Computed values

| Formula | Symmetry | System | Method | Remark | Result | lab value |
|---|---|---|---|---|---|---|
| Li1 O2 Sc1 | I4<sub>1</sub>/amd | Sc<sub>Li</sub> defect, in the growth that favours it most | r²SCAN with HSE06 band edges | further charges may be stable | formation energy (E<sub>F</sub> = E<sub>g</sub>/2) -2.91 eV | - |
| Ca1 Ge1 Pd5 | P4/mmm | - | r2SCAN meta-GGA | - | r2SCAN resistivity of a square wire of width 8 nm at 300 K 20.5 μΩ cm | - |
| Al5 Mn1 Pt6 | C2/m | - | r2SCAN meta-GGA | - | elastic tensor component C<sub>11</sub> 323 GPa; elastic tensor component C<sub>12</sub> 154 GPa; elastic tensor component C<sub>13</sub> 140 GPa; elastic tensor component C<sub>22</sub> 254 GPa; elastic tensor component C<sub>23</sub> 177 GPa; elastic tensor component C<sub>33</sub> 254 GPa | - |
| trigonal LiNbO<sub>3</sub> | - | S<sub>O</sub> defect, 1 in 24 | HSE06 hybrid DFT | doubtful: the cell isn't fully relaxed | calculated largest gap near E<sub>F</sub> 3.241 eV; calculated E<sub>LUMO</sub> − E<sub>HOMO</sub> 3.241 eV | undoped LiNbO3 (R3c): band gap = 4.09 eV (UV absorption edge) |
| C4 Ti3 W1 | Pm-3m | - | r2SCAN meta-GGA | - | shear modulus 225 GPa; Young's modulus 541 GPa | - |
| Au1 Bi1 C2 Sc4 | P-6m2 | - | r2SCAN meta-GGA | - | ρλ along the worst axis 163 ×10⁻¹⁶ Ω m²; degree of spin polarization of the current 5 % | - |
| La2Ni3P | Fmmm | - | r2SCAN meta-GGA | - | electric field gradient (EFG) V<sub>zz</sub> at phosphorus nuclei -1.63 ×10²¹ V/m²; EFG asymmetry parameter η at the P site 0.07 | - |
| Al1 C1 Cl4 Cu1 O1 | P-1 | -1% uniaxial strain along [100] | HSE06+D3(BJ) | doubtful: the cell may not be fully relaxed | calculated band gap E<sub>g</sub> 5.54 eV | - |
| Al4 Cu1 Rh1 | R-3m | - | DFT-LDA | - | cell volume per atom 15.8 Å³ per atom | - |
| CsMg3CdBi3 | Pmm2 | - | r2SCAN meta-GGA | - | electron effective mass 0.11 mₑ | - |
| Bi2 Ca1 Mg2 | R-3m | - | HSE06+D3 | - | calculated band gap E<sub>g</sub> 0.82 eV | - |
| Hf1 S2 Se2 Ti1 | P-3m1 | at 6 GPa | r²SCAN+D3(BJ) | - | cell length a 3.498 Å; cell parameter along the c axis 11.16 Å; theoretical density 6.292 g/cm³; average distance from each atom to its closest neighbor 2.510 Å; mean distance between the hafnium site and the 6 closest atoms 2.500 Å | - |
| Ge1 Li2 Pb1 S3 | R3m | - | r2SCAN meta-GGA | - | theoretical density 4.61 g/cm³; decomposition energy (negative if stable) 137 meV per atom; E<sub>coh</sub> 3.51 eV per atom | - |
| F1 Lu1 O3 Se1 | P-1 | - | r2SCAN meta-GGA | - | shear modulus 29 GPa; Young's modulus 70 GPa | - |
| As1 In1 Li4 O6 | C2 | Si<sub>As</sub> defect | HSE06 hybrid DFT | further charges may be stable | (0/−) charge transition level above the VBM 1.05 eV; (0/−) charge transition level below the CBM 3.84 eV | - |
| LiCaPuF8 | C2 | - | r²SCAN+U | - | Li–F nearest-neighbor distance 1.98 Å; Pu–F nearest-neighbor distance 2.11 Å; Ca–F nearest-neighbor distance 2.28 Å | - |
| Mg1 O5 Rh1 Sr2 | Cmc2<sub>1</sub> | - | r2SCAN meta-GGA | - | conduction-band density-of-states effective mass 3.6 mₑ; conduction band effective density of states N<sub>c</sub> at 300 K 1.7e+20 cm^-3; separation between the lowest conduction band and the next one of the same spin 0.00 eV; energy of the opposite-spin conduction band minimum above the CBM 1.20 eV; m<sub>h</sub> 4.7 mₑ; density-of-states mass m<sub>d</sub>* for holes 6.6 mₑ | - |
| Ge1 W1 | P2<sub>1</sub>3 | - | r2SCAN meta-GGA | - | formation energy 0.17 eV per atom | - |
| Ga<sub>0.63</sub>Zn<sub>0.37</sub>O<sub>1.315</sub> glass | - | - | r2SCAN meta-GGA | a learned potential made the glass | static dielectric constant ε<sub>0</sub> 11.386 | - |
| Ag(111) deposited on Ti-terminated PbTiO<sub>3</sub>(100) | - | - | r²SCAN+rVV10 | this method failed a lab check: a work of adhesion's change between two substrates | W<sub>sep</sub> 0.81 J/m2; work of adhesion W<sub>ad</sub> (at most 2γ_metal) 0.81 J/m2; contact angle θ 110 deg | - |
| Al1 Cu1 In4 Te8 | P-42m | - | r2SCAN meta-GGA | without LO-TO splitting | highest phonon wavenumber at q = 0 (without LO–TO splitting) 311 cm⁻¹ | - |
| Cu1 La1 Sn2 | Cmcm | - | MACE-MPA-0 (machine-learned potential) | - | cell volume per atom 24.8 Å³ per atom | - |
| Al2 Br8 Li1 Tl1 | P-3 | - | r²SCAN+rVV10 | - | formation energy -1.32 eV per atom | - |
| HfSi<sub>2</sub>(010)/tetragonal BaTiO<sub>3</sub>(100) stack | - | - | r²SCAN+rVV10 | - | shortest interatomic distance across the interface 2.11 Å; interface dipole barrier -0.09 eV | - |
| In8 Ir2 Sr1 | Pbam | - | r2SCAN meta-GGA | - | Ir–In nearest-neighbor distance 2.62 Å; d<sub>NN</sub>(In–In) 2.90 Å; Sr–In nearest-neighbor distance 3.41 Å | - |
| F4 Zr1 | Ccce | - | HSE06 hybrid DFT | - | calculated band gap E<sub>g</sub> 7.87 eV | - |
| In–Ga–Zn–O glass (14.3 at.% In, 14.3 at.% Ga, 14.3 at.% Zn and 57.1 at.% O) | - | Zn<sub>Ga</sub> defect, mean over sites, Fermi level at the valence band's top, against hcp Zn and α-Ga | r2SCAN meta-GGA | the same calculation in HSE06 failed its lab check; a learned potential made the glass | formation energy for q = 0 2.84 eV; formation energy for q = -1 3.10 eV | - |
| O11 Pr2 Te4 | C2/c | - | r2SCAN meta-GGA | - | square root of the per-axis mean-square displacement (MSD) of Pr at 0 K 0.033 Å; square root of the per-axis mean-square displacement (MSD) of Te at 0 K 0.035 Å; square root of the per-axis mean-square displacement (MSD) of O at 0 K 0.062 Å | - |
| BaMg10Al2 | Fmmm | - | r2SCAN meta-GGA | - | occupation n_5p per Ba atom 6.0; DOS-weighted average of E − E<sub>F</sub> over occupied Ba 5p states -13.61 eV; occupation n_3p per Al atom 3.4; DOS-weighted average of E − E<sub>F</sub> over occupied Al 3p states -2.54 eV | - |
| Cu1 Ga4 Mg2 Ni1 | Amm2 | - | r2SCAN meta-GGA | - | elastic tensor component C<sub>11</sub> 139 GPa; elastic tensor component C<sub>12</sub> 74.4 GPa; elastic tensor component C<sub>13</sub> 57.4 GPa; elastic tensor component C<sub>22</sub> 160 GPa; elastic tensor component C<sub>23</sub> 49.4 GPa; elastic tensor component C<sub>33</sub> 159 GPa | - |
| Ba1 K2 Te4 U1 | P2/m | - | r²SCAN+rVV10 | - | largest on-site spin moment (sphere-integrated) 2.19 Bohr magnetons | - |
| Ag1 Li1 Se6 Ta2 | R3 | - | r2SCAN meta-GGA | - | lowest zone-centre optic mode frequency (negative when imaginary) 53.08 cm⁻¹ | - |